DFT results

Zr6AlSi (P-6m2) | HSE06 (remark: doubtful: it includes the strain energy of another functional's geometry) | energy of formation -0.3 eV per atom
Sm3RuO7 (Amm2) | r2SCAN | energy of formation -3.0 eV per atom
SrCrCoPdP$_{3}$ (Pc) | r2SCAN | energy of formation -0.7 eV per atom
Cu$_{2}$CdSiSe$_{4}$ (Pmn2$_{1}$) | r2SCAN | energy of formation -0.5 eV per atom
Hg$_{2}$CdTe$_{3}$ (I4/mmm) | SevenNet-0 (machine-learned potential) | energy of formation -0.1 eV per atom
CsCN (Pmmn) | WC | energy of formation -0.3 eV per atom [observed: CsCN (Pm-3m): formation enthalpy = -27 kcal/mol (298 K)]
Ba$_{3}$YZn$_{4}$ (P4/mmm) | mBEEF (remark: doubtful: it includes the strain energy of another functional's geometry) | energy of formation -0.2 eV per atom
PbSiO$_{3}$ (Pm-3m) | RPA@r²SCAN | energy of formation -2.0 eV per atom [observed: PbSiO3 (phase not stated): formation enthalpy = -1145.7 kJ/mol (298 K)]
Ta$_{2}$NiH$_{3}$ (Fd-3m) | r2SCAN | energy of formation -0.1 eV per atom
RhIn$_{6}$Ge$_{2}$ (P-62m) | r2SCAN | energy of formation -0.1 eV per atom
YNb$_{2}$N$_{4}$ (Cmcm) | r2SCAN | energy of formation -1.5 eV per atom
LiOH (P4/nmm) | r²SCAN+rVV10 | energy of formation -1.7 eV per atom [observed: formation enthalpy = -487.23 kJ/mol (298 K)]
CaRh$_{2}$O$_{4}$ (Pnma) | r²SCAN+rVV10 | energy of formation -1.7 eV per atom
Zr$_{2}$Cr$_{4}$Co$_{3}$C$_{3}$ (C2/c) | r2SCAN | energy of formation -0.2 eV per atom
cerussite (PbCO$_{3}$) | HSE06 | energy of formation -1.4 eV per atom [observed: formation enthalpy = -699.1 kJ/mol (orthorhombic, 298 K)]
B20 CoSi (P2$_{1}$3) | LAK | energy of formation -0.2 eV per atom [observed: formation enthalpy = -24 kcal/mol (FeSi type)]
InAl$_{2}$NP$_{2}$ (Cm) | r2SCAN | energy of formation -0.6 eV per atom
InAl2P2As (I-4m2) | PET-OMat-S (machine-learned potential) | energy of formation -0.4 eV per atom
PbTiAlSnO$_{6}$ (Pm) | HSE06 (remark: doubtful: it includes the strain energy of another functional's geometry) | energy of formation -2.2 eV per atom
Na$_{2}$LiPuCl$_{6}$ (R3) | r²SCAN+rVV10 | energy of formation -2.2 eV per atom
Zr5Rh2Al4 (Pbam) | r2SCAN | energy of formation -0.7 eV per atom
Hf(CO$_{3}$)$_{2}$ (P2$_{1}$/c) | r²SCAN+rVV10 | energy of formation -2.2 eV per atom
Ca$_{2}$Ni$_{3}$PtSb$_{4}$ (P-4m2) | r2SCAN | energy of formation -0.6 eV per atom
KTlPb$_{2}$Cl$_{6}$ (R3) | LDA (remark: doubtful: it includes the strain energy of another functional's geometry) | energy of formation -1.4 eV per atom
CaWO$_{4}$ (I4$_{1}$/a) | r²SCAN+U | energy of formation -2.8 eV per atom [observed: formation enthalpy = -1645 kJ/mol (298 K, Barin's thermochemical tables)]
CoAlO$_{3}$ (R-3) | r2SCAN | energy of formation -2.3 eV per atom
Ba4PNI2 (P2/m) | r²SCAN+rVV10 | energy of formation -1.5 eV per atom
ordered Ba$_{4}$RhAs$_{0.5}$P$_{0.5}$ (P-1) | r2SCAN (remark: doubtful: it includes the strain energy of another functional's geometry) | energy of formation -0.6 eV per atom
Sc$_{2}$Co$_{3}$Ir$_{3}$B$_{4}$ (P6/mmm), 1/1 superlattice | PBEsol | energy of formation -0.5 eV per atom
La3Au5Si2 (P3m1) | r2SCAN | energy of formation -0.8 eV per atom
Ti$_{3}$AlB$_{4}$ (Pmmm) | r2SCAN | energy of formation -0.9 eV per atom
GaTi$_{2}$S$_{4}$ (Fd-3m) | r2SCAN | energy of formation -1.3 eV per atom